Computed values

Compound & Space group & System & Theory & V/N [Å^3/atom] & lab value \\
\hline
monoclinic KBrCl$_{6}$ & C2/m, monoclinic & - & DFT (PBEsol) & 30.0 & - \\
Np2H2SeS & P-3m1 & - & r2SCAN meta-GGA & 17.3 & - \\
tetragonal ordered BaAu$_{2}$In$_{0.5}$Ga$_{1.5}$ & P$\bar{4}$m2, tetragonal & - & r2SCAN meta-GGA & 23.7 & - \\
monoclinic V$_{2}$O$_{3}$(SO$_{4}$)$_{2}$ & P2$_{1}$/c, monoclinic & - & r2SCAN meta-GGA & 13.7 & volume = 13.47 Å³/atom (diffraction) \\
triclinic YPSe$_{2}$S$_{2}$ & P$\bar{1}$, triclinic & - & r2SCAN+rVV10 & 24.9 & - \\
YF3 & P-3c1 & - & r2SCAN meta-GGA & 11.5 & YF3 (Pnma): volume = 11.95 Å³/atom (diffraction) \\
monoclinic CaOCl & C2/m, monoclinic & - & DFT-LDA & 17.9 & - \\
Cu2InAlSe4 & Aem2 & - & DFT (PBEsol) & 22.8 & - \\
Sc4PSe3 & Cmmm & - & r2SCAN meta-GGA & 20.0 & - \\
hexagonal ordered NdNiGe$_{0.5}$Si$_{0.5}$ & P$\bar{6}$m2, hexagonal & - & DFT (PBEsol) & 18.9 & - \\
Hf3TiZn & Cmcm & - & r2SCAN meta-GGA & 19.7 & - \\
fluorite cadmium(II) fluoride & - & ε_[111] = -1.5%, uniaxial & DFT (PBEsol) & 12.9 & unstrained CdF2 (Fm-3m): volume = 13.03 Å³/atom (diffraction) \\